Computed values

| crystal | symmetry | method | formation energy [eV per atom] | measured |
|---|---|---|---|---|
| NbCoRuSi2 | I-4m2 | PET-OMat-S (machine-learned potential) | -0.46 | - |
| TiGa2 | Cmmm | r2SCAN | -0.48 | - |
| Hf2Co2SbAs | I-42d | r2SCAN | -0.73 | - |
| Bi7NbAs8S24 | P1 | r2SCAN+rVV10 | -0.30 | - |
| C12H9NO3S2 | P-1 | r2SCAN+rVV10 | -0.10 | - |
| BaV2O6 | C222 | HSE06 | -2.72 | formation enthalpy = -2280 kJ/mol (298 K, thermochemical tables) |
| BaYPt2 | P4/mmm | r2SCAN | -1.06 | - |
| HfNbO4 | Cmmm | r2SCAN | -3.20 | - |